Simulation summary

In4GeSb2Po (I-42m) by r²SCAN+rVV10 => wavelength of the dip in reflectivity 440 nm, reflectivity at the dip 38 %
LuOBr, sheet, two layers, parallel, Br over Lu by HSE06+D3 => lattice parameter a 3.756 Å, avg. NN distance r_NN 2.451 Å, thickness excluding van der Waals radii 16.59 Å, center-to-center interlayer distance 9.998 Å
TaBa3S6 (C2/m) by PBEsol => calculated E_gap 0.00 eV
Hf3Te2 (I4/mmm) by PBEsol + spin-orbit coupling => energy below which phonons contribute half of the electrical resistivity at 77 K 6.3 meV
Mg3SrSiN4 (I4_1/a) by HSEsol => calculated minimum vertical gap between the valence and conduction bands 4.22 eV
FeCuO2 (P4_2/mmc) by r²SCAN+U => maximum local magnetic moment 3.71 Bohr magnetons, magnetization 0.00 T, lowest energy among non-FM spin configurations, referenced to FM -237 meV per magnetic atom [observed: FeCuO2 (delafossite, rhombohedral, R-3m): saturation moment per atom 1.25 μB (powder, in a saturating field, 8 K, pulsed-field magnetization); FeCuO2 (R-3m): ordered moment 4.4 μB (for Fe, by neutron diffraction)]
Ga4Pt3Pd (R3) by r2SCAN => elastic stiffness C11 266 GPa, elastic stiffness C12 133 GPa, elastic stiffness C13 138 GPa, elastic stiffness C33 253 GPa, elastic stiffness C44 62.8 GPa, elastic stiffness C14 -0.6 GPa
LiAlN4H8 (P2_1/c) by r²SCAN+rVV10 => elastic stiffness C46 -0.2 GPa
Tl3SbS3 (R3m) by r²SCAN+rVV10 => volume per atom 27.7 Å^3/atom
C11H10ClN3O (P-1) by r²SCAN+rVV10 => E above hull 303 meV/atom, E_coh 4.94 eV per atom, mass per unit volume 1.54 g/cc
PaTeClO6 (Imma) by r2SCAN => volume per atom 18.2 Å^3/atom
C3H10N10O (P-1) by r²SCAN+rVV10 => E above hull 278 meV/atom, E_coh 4.11 eV per atom, mass per unit volume 1.65 g/cc